Task: estimate the HSE06 with spin-orbit coupling result for indium oxyiodide (InOI) (Pca2_1).
Answer: calculated E_gap 1.52 eV

Task: estimate the VASP (PBEsol) result for N-doped SiC (3×10¹³ cm⁻³) under +0.15% strain (remark: the next with an even envelope).
Answer: energy separation to the next level 22.3 meV

Task: estimate the r2SCAN meta-GGA result for LaRh2B2C (I4/mmm).
Answer: enthalpy of formation -0.67 eV atom⁻¹

In the lab, CsCrBr3 (P63mc) shows a volume of 32.44 Å³/atom (diffraction).
Q: What does r²SCAN+rVV10 give for cesium chromium tribromide (CsCrBr3) (C2/c)?
A: The average volume per atom is 31.3 Å3/atom.

Q: What does r2SCAN meta-GGA give for MoVC (P3m1)?
A: The DOS within ~0.2 eV of EF is 0.471 states/eV per atom, the average vF is 4.852 10⁵ m/s, the polycrystalline shear modulus in the Voigt-Reuss-Hill approximation is 155.2 GPa, the polycrystalline Young's modulus (Hill) is 388.4 GPa, the second-order elastic constant C11 is 512.2 GPa and the second-order elastic constant C12 is 120.3 GPa.

Q: What does DFT (PBEsol) give for HfZrCSi (P4/mmm)?
A: The lowest zone-center optical phonon frequency (negative if imaginary) is 68.56 cm⁻¹.

Q: What does r²SCAN+rVV10 give for KCu2S2 (I4/mmm) (wavelength: 1494, thickness: 10)?
A: The colour coordinate a* is -23, the CIE 1976 colour parameter b* is 23, the chroma C* is 33, the planar-surface αs is 69 %, the visible light transmittance of a film 10 nm thick is 71 % and the spectral width of the hyperbolic region is 0.21 eV.

Task: estimate the r²SCAN+U result for Cs2CrF4 (P4/mmm).
Answer: largest atomic magnetic moment 2.90 μB, magnetization 0.00 T and E(lowest non-FM order) − E(FM) -53 meV per magnetic atom

Experiment gives TiH2 (I4/mmm) a bulk modulus of 146 GPa (powder, synchrotron X-ray diffraction in a diamond anvil cell to 34 GPa).
Q: What does DFT (PBEsol) give for ε-TiH2 (I4/mmm)?
A: The incompressibility is 151 GPa.

Q: What does PET-OMAD-S (machine-learned potential) give for MgZn2Si3N6 (P31m)?
A: The incompressibility is 173 GPa.

Task: estimate the DFT (PBEsol) result for ordered In0.25Ga0.5Al0.25As (I-42m).
Answer: second-order elastic constant C33 101.3 GPa, second-order elastic constant C44 47.72 GPa, Poisson's ratio (Hill) 0.263, theoretical Vickers hardness (Hv, empirical model) 5.596 GPa, longitudinal sound speed in the polycrystalline material 4.796 km/s and aggregate shear-wave velocity VS 2.718 km/s

Q: What does r2SCAN meta-GGA give for NaMnBi (P4/nmm)?
A: The density is 6.05 g cm⁻³, the decomposition energy ΔEd (compound minus competing phases) is -98 meV/atom and the E_coh per atom is 2.55 eV atom⁻¹.